## Sr₂UPuO₆ (P2₁/c, #14)
HSE results
magnitude of the largest Pu magnetic moment within atomic spheres: 4.36 μ_B
magnitude of the largest U magnetic moment within atomic spheres: 0.92 μ_B

## CaAgRuF6 (P42nm)
HSE results
magnitude of the largest Ru magnetic moment within atomic spheres: 0.66 μ_B

## BiMn(AsO4)2 (I-4m2)
HSE results
magnitude of the largest Mn magnetic moment within atomic spheres: 4.33 μ_B

## Rb₂MnO₄ (rubidium manganate(VI)) (Pnma, #62)
HSE results
magnitude of the largest Mn magnetic moment within atomic spheres: 0.81 μ_B

## Ti₃SeBr₄Cl₃ (P3, #143)
HSE results
magnitude of the largest Ti magnetic moment within atomic spheres: 0.82 μ_B

## KIr(PO4)2 (C2/m)
HSE results
magnitude of the largest Ir magnetic moment within atomic spheres: 0.84 μ_B

## Ca₆VO₈ (I4/mmm, #139)
HSE results
magnitude of the largest V magnetic moment within atomic spheres: 0.82 μ_B

## Ba₂Fe₂O₅ (dibarium ferrite) (P4/mmm, #123)
HSE results
magnitude of the largest Fe magnetic moment within atomic spheres: 3.79 μ_B
measured: BaFeO2.5 (monoclinic vacancy-ordered perovskite, P21/c): ordered moment 3.8 μB (for Fe, 300 K, neutron powder diffraction)

## CrTiVO₆ (P4₂nm, #102)
HSE results
magnitude of the largest Cr magnetic moment within atomic spheres: 2.38 μ_B
magnitude of the largest V magnetic moment within atomic spheres: 0.12 μ_B

## Li₅VO(PO₄)₂ (Ibam, #72)
HSE results
magnitude of the largest V magnetic moment within atomic spheres: 1.53 μ_B

## Sr₃Cu₃(PO₄)₄ (P2₁/c, #14)
HSE results
magnitude of the largest Cu magnetic moment within atomic spheres: 0.78 μ_B

## Rb2KCeCl8 (P-1)
HSE results
magnitude of the largest Cl magnetic moment within atomic spheres: 0.41 μ_B

## Rb₃MoO₄ (Pmn2₁, #31)
HSE results
magnitude of the largest Mo magnetic moment within atomic spheres: 0.39 μ_B

## SrMnO2Br (Cmcm)
HSE results
magnitude of the largest Mn magnetic moment within atomic spheres: 3.22 μ_B

## Ce(SO4)(OH) (P21/c)
HSE results
magnitude of the largest Ce magnetic moment within atomic spheres: 0.95 μ_B

## α-nickel(II) molybdate
HSE results
magnitude of the largest Ni magnetic moment within atomic spheres: 1.71 μ_B
measured: ordered moment 1.62 μB (for Ni, 1.5 K, neutron powder diffraction)

## MgNbF6 (C2/m)
HSE results
magnitude of the largest Nb magnetic moment within atomic spheres: 0.50 μ_B

## Ba₂ZrIrO₆ (Fm3̄m, #225)
HSE results
magnitude of the largest Ir magnetic moment within atomic spheres: 0.48 μ_B

## Sr2InMoO6 (I4/mmm)
HSE results
magnitude of the largest Mo magnetic moment within atomic spheres: 0.49 μ_B

## Rb3Co2F7 (I4/mmm)
HSE results
magnitude of the largest Co magnetic moment within atomic spheres: 2.64 μ_B

## Ag₅Bi₂O₆ (P3̄1m, #162)
HSE results
magnitude of the largest O magnetic moment within atomic spheres: 0.14 μ_B

## Sr₂Mn(OH)₆ (P2₁/c, #14)
HSE results
magnitude of the largest Mn magnetic moment within atomic spheres: 4.21 μ_B

## CoB2O4 (C2/c)
HSE results
magnitude of the largest Co magnetic moment within atomic spheres: 2.64 μ_B

## RbAcMo₂O₇ (P4/mmm, #123)
HSE results
magnitude of the largest Mo magnetic moment within atomic spheres: 0.39 μ_B